First-principles data

When AgMo [P4/nmm] is calculated with PET-OMAD-S (machine-learned potential), the incompressibility is 164 GPa.
We ran r2SCAN meta-GGA on YPdIn2 [Cmcm] and found that its incompressibility is 90 GPa.
When MnZrO₃ [R3c] is calculated with rigid-ion Morse (force field) (remark: not the ground state), the incompressibility is 177 GPa.
When VWCS [R3m] is calculated with PET-MAD-S 1.6 (machine-learned potential), the incompressibility is 175 GPa.
We ran GGA-PBEsol on InBPSb [R3m] (biaxially strained by +3% in the (0001) plane) and found that its incompressibility is 62 GPa.
We ran PBEsol+D3 on Mg₃STe₂ [I4̄m2] and found that its incompressibility is 48 GPa.
We ran r2SCAN meta-GGA on HfRhAu [P4/nmm] and found that its incompressibility is 176 GPa.
We ran revTPSS on fcc Au and found that its incompressibility is 179 GPa. Measurements on it find a bulk modulus of 173.2 GPa (298 K, isothermal).
We ran r2SCAN meta-GGA on CeOF₂ [P6₃/mmc] and found that its incompressibility is 170 GPa.
When chalcopyrite CuGaTe2 [I-42d] is calculated with PET-OMAD-S (machine-learned potential), the incompressibility is 53 GPa. Measurements on it find a bulk modulus of 44 GPa (chalcopyrite).
We ran PET-OMAD-S (machine-learned potential) on InBNP [P3m1] and found that its incompressibility is 131 GPa.
We ran GGA-PBEsol on GaAlSb₂ [P4̄m2] (biaxially strained by +1.2% in the (001) plane) and found that its incompressibility is 50 GPa.
We ran r2SCAN meta-GGA on CuNi3O4 [Cmmm] and found that its incompressibility is 200 GPa.
We ran r2SCAN+rVV10 on Cs₂SrMgBi₂ [Pmc2₁] and found that its incompressibility is 21 GPa.
We ran rSCAN on half-Heusler TiPdGe and found that its incompressibility is 149 GPa.
We ran GGA-PBE on GdScCu₄ [Pmma] and found that its incompressibility is 71 GPa.
When NiIr₃ [P4/mmm] is calculated with GGA-PBEsol, the incompressibility is 341 GPa.
When Co₃NiSi₈ [Pm3̄m] is calculated with GGA-PBEsol, the incompressibility is 190 GPa.
When CuAgI2 [P-4m2] is calculated with GGA-PBE, the incompressibility is 31 GPa.
When A15 V₃Co is calculated with GGA-PBE, the incompressibility is 212 GPa.
We ran PET-MAD-S 1.6 (machine-learned potential) on Ga₃PAsSb [Imm2] and found that its incompressibility is 62 GPa.
When Sc2GaN3 [I4/mmm] (-4.5% uniaxial strain along [001]) is calculated with GGA-PBEsol, the incompressibility is 222 GPa.
We ran GGA-PBEsol on PtS [P42/mmc] and found that its incompressibility is 150 GPa.
We ran r2SCAN meta-GGA on MgZn2-type GdRu₂ and found that its incompressibility is 161 GPa.
When CmTiTa₃C₅ [R3m] is calculated with r2SCAN meta-GGA, the incompressibility is 261 GPa.
When SmN [Fm-3m] is calculated with r2SCAN+rVV10, the incompressibility is 161 GPa.
We ran r2SCAN meta-GGA on Tc₂Al₃ [P3̄m1] and found that its incompressibility is 151 GPa.
When Al3P2As [Imm2] is calculated with GGA-PBEsol, the incompressibility is 82 GPa.
When Cs₂HgSe₂ [Pbam] is calculated with r2SCAN+rVV10, the incompressibility is 16 GPa.
We ran r2SCAN meta-GGA on L10 FePd and found that its incompressibility is 179 GPa.
When L12 AuCu3 [Pm-3m] (at 8 GPa) is calculated with GGA-PBEsol, the incompressibility is 215 GPa. Experimentally, AuCu3 (Pm-3m) at ambient pressure has a bulk modulus of 152 GPa.
We ran GGA-PBEsol on TiNbCo₆ [P6̄m2] and found that its incompressibility is 250 GPa.